First-principles data

Experiment gives ZrO2 (cubic, Fm-3m) a bulk modulus of 239 GPa (film, nanostructure, nanocrystalline, 5-10 nm grains, stabilizer-free, derived from indentation, nanoindentation). According to DFT (r2SCAN), cubic zirconium(IV) oxide (Fm$\bar{3}$m, cubic) has a bulk modulus B$_{0}$ of 257 GPa.

At the DFT (r2SCAN) level, tetragonal Mg$_{3}$Pt$_{12}$Bi (P4/mmm, tetragonal) shows a DOS at the Fermi level of 0.74 per eV per atom.

At the HSE06 + SOC level, holes in Ta4Ir5Sb5 (I-4) shows a Seebeck coefficient at 600 K and a carrier concentration of 1e+18 cm⁻³ of 693 μV/K, a Seebeck coefficient at 600 K and a carrier concentration of 1e+19 cm⁻³ of 495 μV/K, a Seebeck coefficient at 600 K and a carrier concentration of 1e+20 cm⁻³ of 298 μV/K and a Seebeck coefficient at 600 K and a carrier concentration of 1e+21 cm⁻³ of 118 μV/K.

At the DFT (r2SCAN) level, LiPbP3O9 (P-1) shows a mean Li on-site force constant of 49 N/m, a mean Pb on-site force constant of 89 N/m, a mean P on-site force constant of 1015 N/m and a mean O on-site force constant of 376 N/m.

At the DFT (r2SCAN) level, monoclinic La$_{2}$Rh$_{3}$Ir$_{3}$B$_{4}$ (P2/m, monoclinic) shows a closest Ir–B contact distance of 2.22 Å, a closest Rh–B contact distance of 2.24 Å and a La–La nearest-neighbor distance of 3.12 Å.

According to DFT (r2SCAN), tetragonal La$_{2}$RhIrB$_{2}$N$_{2}$ (P$\bar{4}$m2, tetragonal) has a Drude plasma frequency in the a direction of 3.7 eV and a plasma frequency ω$_{p}$ along c of 3.5 eV.

According to r²SCAN shifted to the HSE06 gap, NASICON-type TlTi$_{2}$(PO$_{4}$)$_{3}$ has a RI (long-wavelength limit) of 1.92, a high-frequency relative permittivity of 3.68, a n(589 nm) of 1.98, a double refraction at long wavelengths of 0.062, a Δn(589 nm) of 0.073 and a V$_{d}$ of 20.

According to DFT (r2SCAN), tetragonal Ti$_{2}$Ir$_{2}$Au (P4/mbm, tetragonal) has a C$_{abs}$/V of a small sphere in water (400–700 nm) of 10 μm²/μm³ and a C$_{abs}$/V of a small sphere in water (700–1350 nm) of 4.5 μm²/μm³.

Experimentally, BaTeO3 (P21/m) has an optical gap of 3.8 eV (from a Tauc plot for direct transitions, at an unstated temperature, by diffuse reflectance, on a powder). At the r²SCAN + SOC level, monoclinic barium tellurite (BaTeO$_{3}$) (P2$_{1}$, monoclinic) shows a r2SCAN+SOC band gap of 4.13 eV.

According to r²SCAN+rVV10, monoclinic Rb$_{3}$AcPu$_{2}$S$_{6}$ (C2/m, monoclinic) has an effective density of states at the valence band edge at 300 K of 2.7e+20 cm⁻³, a valence-band separation E$_{v1}$ − E$_{v2}$ within the VBM spin channel of 0.00 eV and a depth of the opposite-spin valence-band top below the VBM of 1.69 eV.

At the DFT (PBEsol) level, monoclinic ordered Hg$_{0.5}$Zn$_{0.5}$S$_{0.75}$Se$_{0.25}$ (Cm, monoclinic) shows a reciprocal of the direction-averaged inverse hole effective mass of 0.140 m_0, a polycrystalline shear modulus in the Voigt-Reuss-Hill approximation of 21.94 GPa, a Hill Young's modulus E$_{H}$ of 59.18 GPa, a Poisson's ratio ν$_{H}$ in the Hill approximation of 0.348 and a longitudinal acoustic velocity (polycrystalline average) of 3.836 km/s.

At the DFT (r2SCAN) level, orthorhombic AcTh$_{2}$P$_{3}$ (Immm, orthorhombic) shows a mean atomic volume of 27.0 Å³ per atom.

At the r²SCAN+D3(BJ) level, a 2D sheet of triclinic CuC$_{3}$NH$_{4}$I (P$\bar{1}$, triclinic) (2 layers) shows a cleavage energy E$_{cl}$ of 0.24 J/m^2.

At the DFT (r2SCAN) level, monoclinic Cs$_{3}$YF$_{7}$ (Cm, monoclinic) shows a distance to the convex hull of 25 meV per atom, a cohesive energy E$_{c}$ of 4.37 eV atom⁻¹ and a D$_{calc}$ of 4.13 g/cc.

At the DFT (r2SCAN) level, hexagonal Zr$_{3}$V$_{2}$Ge$_{3}$ (P6$_{3}$/mcm, hexagonal) shows a largest atomic magnetic moment of 1.51 Bohr magnetons, a magnetization of 0.00 T, an abs((N_↑ − N_↓)/(N_↑ + N_↓)) at E$_{F}$ of 0.00 % and an energy change from FM to the most stable non-FM ordering of -120 meV per magnetic atom.

At the PET-OMAD-S+D3(BJ) (machine-learned potential) level, cubic TiAuIn (F$\bar{4}$3m, cubic) (+3% biaxial strain in the (001) plane) shows a mean atomic volume of 20.2 Å³ per atom.

According to r²SCAN+rVV10, TaS3 (P21/m) has an E$_{exfol}$ of 23.6 meV/Å², a per-atom exfoliation energy of 57 meV per atom and a monolayer IP of 6.05 eV.

According to DFT (r2SCAN), orthorhombic Sr$_{3}$Pt$_{2}$Ga$_{3}$ (Cmcm, orthorhombic) has a real relative permittivity (n² − k²) at 633 nm of -3.5 and an ε″(633 nm) of 11.

According to DFT (PBEsol), substitutional titanium on the tungsten site (Ti$_{\mathrm{W}}$) in rhombohedral tungsten diboride (WB$_{2}$) (R$\bar{3}$m, rhombohedral) (25% Ti) has a DOS within ~0.4 eV of E$_{F}$ of 0.258 states/eV per atom.

According to r²SCAN+rVV10, Fm-3m Ag(100) on Cmcm YGe3(001) has a work of interfacial separation of 1.78 J/m^2, a minimum atom–atom distance between film and substrate of 2.52 Å and a ΔΦ (Ag relative to YGe$_{3}$) of 0.233 eV.

At the r²SCAN+U level, orthorhombic FePa$_{2}$GeO$_{8}$ (Cmmm, orthorhombic) shows a magnitude of the Fe spin magnetic moment with spin-orbit coupling of 3.36 Bohr magnetons.

According to DFT (r2SCAN), orthorhombic Ag$_{14}$AuAs (Amm2, orthorhombic) has an EFG tensor eigenvalue V$_{zz}$ for As of 6.50 ×10²¹ V/m², an EFG asymmetry parameter η at the As site of 0.22, an As quadrupolar coupling constant C$_{Q}$ (absolute value) of 48.8 MHz and a highest nuclear quadrupole resonance frequency of arsenic of 24.6 MHz.

According to r²SCAN with HSE06 band edges, substitutional lithium on the strontium site (Li$_{\mathrm{Sr}}$) in rhombohedral strontium titanium trioxide (SrTiO$_{3}$) (R$\bar{3}$c, rhombohedral) (in the growth that favours it most) (remark: By its imaginary polar vibration the perfect crystal would distort at 0 K, and these numbers are for the undistorted form) has a midgap formation energy of 1.10 eV.

At the DFT (PBEsol) level, tetragonal CsNaLiTaS$_{4}$ (I$\bar{4}$, tetragonal) (at 4 GPa) shows a mean atomic volume of 23.7 Å³ per atom.